- Cu3Mn in I4/mmm: r²SCAN magnetisation 0.98 T, spin polarisation at Fermi level -9 %
- Fe8TaHf3 in R3m: r²SCAN mean Bader basin volume (Hf) 14.0 Å³, mean Bader basin volume (Ta) 16.7 Å³, mean Bader basin volume (Fe) 14.0 Å³
- Nb3CoS6 in P6322, (0001)-oriented surface: RPBE (remark: on (0001), next to Co) barrier to splitting adsorbed CO2 in RPBE 1.90 eV, barrier to splitting gaseous CO2 in RPBE 1.75 eV, energy of CO2's fragments side by side in RPBE 1.53 eV, transition-state energy for splitting CO2 in RPBE 1.75 eV
- CdBe3Se4 in P-43m: r²SCAN mean lattice thermal conductivity at 300 K 14.28 W/(m K), mean lattice thermal conductivity at 300 K with a single isotope of each element 15.27 W/(m K)
- Ac(HSO4)3 in P63: r²SCAN calculated least direct gap with spin-orbit coupling 6.45 eV
- chalcopyrite ZnSnP2 in I-42d, P 2p3/2 core level: HSE binding energy from the valence band top 128.08 eV
- RhNi2Se4 in P-1: r²SCAN states at the Fermi level per eV per atom of its element (Ni 3d) 0.65, states at the Fermi level per eV per atom of its element (Rh 4d) 0.46, states at the Fermi level per eV per atom of its element (Se 4p) 0.33
- Zn6HgCd3S10 in Pm: Stillinger-Weber (force field) transverse speed of sound in a polycrystal 2.668 km/s, elastic Debye temperature 318.8 K
- MgK6Cl8 in Fm-3m: diffusion Monte Carlo on cohesion (with LDA's fixed nodes, against r²SCAN) correction by diffusion Monte Carlo to the cohesive energy 0.07 eV per atom
- ScCaSe2 in P4/nmm: vdW-DF3-opt2 density of states within about 0.2 eV of the Fermi level 0.373 states/eV per atom
- In3AlSi2S2 in C2: evGW@r²SCAN calculated smallest direct gap 1.797 eV
- VBiCa2O6 in Cmc21, p-type carriers: HSE06 + SOC Seebeck coefficient at 900 K (doping 1e+18 per cm³) 772 μV/K, Seebeck coefficient at 900 K (doping 1e+19 per cm³) 574 μV/K, Seebeck coefficient at 900 K (doping 1e+20 per cm³) 375 μV/K, Seebeck coefficient at 900 K (doping 1e+21 per cm³) 171 μV/K
- titanium diselenide in R-3m: rVV10 volume 23.2 Å³ per atom [expt.: TiSe2 (P-3m1): volume 21.80 Å³/atom (diffraction)]
- Ga3Nb2 in Fdd2: r²SCAN shear modulus 80.0 GPa, Young's modulus 205 GPa, Poisson ratio 0.28, density 8.22 g/cm³, hydrostatic bulk modulus 156 GPa, universal anisotropy index 0.06
- Cu2Am in P6/mmm: r²SCAN electrons per atom (filled shells, Am 6d) 2.2, band centre from the Fermi level (filled shells, Am 6d) -2.68 eV, electrons per atom (filled shells, Am 5f) 6.7, band centre from the Fermi level (filled shells, Am 5f) -0.57 eV, electrons per atom (filled shells, Cu 3d) 9.7, band centre from the Fermi level (filled shells, Cu 3d) -3.14 eV
- RuZr2 in Cmcm: r²SCAN resistivity times mean free path along worst axis 19.4 ×10⁻¹⁶ Ω m²
- anti-B-sesquioxide-type magnesium nitride, (100)-oriented surface, slab thickness = 15.3 Å: PET-OMAD-S (machine-learned potential) (remark: doubtful: this method may have relaxed the cell to another structure than the given one) surface energy 1.41 J/m²
- beta-FeTiH in Pmma, (101)-oriented surface, a half layer of Ti2H termination above Fe: r²SCAN tensile surface stress averaged over directions 0.6 N/m
- ordered BaSe0.8S0.2 in Immm, point defect La_Ba, Wyckoff position 4i (0, 0, 0.4), at the chemical potential limit that most favours the defect: r²SCAN+rVV10 with HSE06 band edges formation energy with Fermi level at valence band top (charge +1) -2.28 eV, formation energy with Fermi level at valence band top (charge 0) 0.52 eV
- TiRh2Cu in Pmmn: r²SCAN interband ε2 (0.5 eV) 64, interband ε2 (0.75 eV) 45, interband ε2 (1 eV) 36, interband ε2 (1.25 eV) 33, interband ε2 (1.5 eV) 37, interband ε2 (2 eV) 24
- vanadium dioxide in C2, (100)-oriented surface: r²SCAN work function 5.22 eV [expt.: VO2 (P21/c): work function 4.81 eV]
- Ba2Zn3Si in Fmmm: r²SCAN nearest neighbours (Zn–Si) 2.47 Å, nearest neighbours (Ba–Zn) 3.46 Å
- Al7CuLaCa in P4mm, (112)-oriented surface, CuAl termination above CaLaAl4: r²SCAN work function 3.95 eV
- RuPtGaAl in Pmmm: r²SCAN electrons per atom (filled shells, Ru 4d) 7.6, band centre from the Fermi level (filled shells, Ru 4d) -2.85 eV, electrons per atom (filled shells, Pt 5d) 9.0, band centre from the Fermi level (filled shells, Pt 5d) -4.65 eV, electrons per atom (filled shells, Ga 4s) 1.0, band centre from the Fermi level (filled shells, Ga 4s) -8.61 eV